{"formula": "Cd4S3Te", "sg": "P-4m2", "xc": "HSE06 hybrid DFT", "calculated largest energy gap near the Fermi level [eV]": 1.380, "calculated E_LUMO − E_HOMO [eV]": 1.380}
{"formula": "Sn2Ge5Si9", "sg": "P1", "xc": "r2SCAN meta-GGA", "calculated largest energy gap near the Fermi level [eV]": 0.391, "calculated E_LUMO − E_HOMO [eV]": 0.391}
{"formula": "Ga7As2Sb5", "sg": "I-4m2", "case": "tellurium-for-antimony substitution (site 3 of 3), substituted fraction x = 1/10", "xc": "HSE06 hybrid DFT", "calculated largest energy gap near the Fermi level [eV]": 0.475, "calculated E_LUMO − E_HOMO [eV]": 0.000}
{"formula": "M'-yttrium tantalate", "sg": "P2/c", "case": "iridium-for-yttrium substitution, substituted fraction x = 1/4", "xc": "HSE06 hybrid DFT", "calculated largest energy gap near the Fermi level [eV]": 3.515, "calculated E_LUMO − E_HOMO [eV]": 3.515, "experiment": "YTaO4 (P2/c): optical gap 5.1 eV (at an unstated temperature, from absorption and luminescence, on a powder)"}
{"formula": "hafnium pentatelluride", "case": "2D sheet", "xc": "HISS", "calculated largest energy gap near the Fermi level [eV]": 1.017, "calculated E_LUMO − E_HOMO [eV]": 1.017}
{"formula": "ZrO2", "sg": "Pca21", "case": "Fe substituting for Zr, 1 in 8", "xc": "r2SCAN meta-GGA", "calculated largest energy gap near the Fermi level [eV]": 1.009, "calculated E_LUMO − E_HOMO [eV]": 1.009, "experiment": "undoped ZrO2 (phase not stated): band gap 5.8 eV (indirect)"}
{"formula": "K2H2VOF5", "sg": "C2/c", "case": "manganese-for-vanadium substitution, substituted fraction x = 1/4", "xc": "HSE12s", "remark": "doubtful: the cell isn't fully relaxed", "calculated largest energy gap near the Fermi level [eV]": 3.713, "calculated E_LUMO − E_HOMO [eV]": 3.713, "total magnetization of the cell [μB]": 10, "maximum local spin moment [μB]": 3.479}
{"formula": "In4Al3P2As5", "sg": "P1", "case": "sulfur-for-arsenic substitution (site 2 of 5), substituted fraction x = 1/10", "xc": "HSE06 hybrid DFT", "calculated largest energy gap near the Fermi level [eV]": 1.280, "calculated E_LUMO − E_HOMO [eV]": 0.000}